{"formula": "Ir2Si", "sg": "Fm-3m", "xc": "MS-B86bl", "mean atomic volume [A^3/atom]": 14.6}
{"formula": "Zn3HgW2O8", "sg": "P1", "case": "+2.4% uniaxial strain along [001]", "xc": "PET-MAD-S 1.6 (machine-learned potential)", "mean atomic volume [A^3/atom]": 14.2}
{"formula": "MgBaAsBr", "sg": "P4/nmm", "xc": "MACE-MPA-0 (machine-learned potential)", "mean atomic volume [A^3/atom]": 30.4}
{"formula": "SnAg2STe2", "sg": "P3m1", "xc": "rev-vdW-DF2", "mean atomic volume [A^3/atom]": 25.1}
{"formula": "beta-HfNBr", "xc": "r2SCAN+rVV10", "mean atomic volume [A^3/atom]": 18.3, "measured": "HfNBr (Pmmn): volume 21.12 Å³/atom (diffraction)"}
{"formula": "marcasite FeTe2", "sg": "Pnnm", "xc": "PBE+U", "mean atomic volume [A^3/atom]": 27.4, "measured": "volume 21.44 Å³/atom (diffraction)"}
{"formula": "Hf2Na2O5", "sg": "C2/m", "case": "uniaxial strain ∥ [100]: +0.75%", "xc": "r2SCAN", "mean atomic volume [A^3/atom]": 16.5}
{"formula": "HgZn2Te3", "sg": "Cc", "xc": "r2SCAN+rVV10", "mean atomic volume [A^3/atom]": 30.1}
{"formula": "MgSiO3", "sg": "Pbca", "xc": "r2SCAN", "mean atomic volume [A^3/atom]": 10.4, "measured": "volume 10.42 Å³/atom (diffraction)"}
{"formula": "Ru3TiBa4O12", "sg": "R-3m", "xc": "r2SCAN", "mean atomic volume [A^3/atom]": 13.5}
{"formula": "PdGe2", "sg": "Pnnm", "xc": "HISS", "mean atomic volume [A^3/atom]": 17.3}
{"formula": "AlMg2CuSe4", "sg": "I-4", "xc": "r2SCAN+rVV10", "mean atomic volume [A^3/atom]": 23.6}